DFT results

BaO (space group P63/mmc)
functional: r2SCAN+rVV10
remark: without LO-TO splitting
highest phonon wavenumber at q = 0 (without LO–TO splitting): 259 cm⁻¹
experimental value: BaO (Fm-3m): highest zone-centre phonon = 146 cm⁻¹ (infrared TO mode)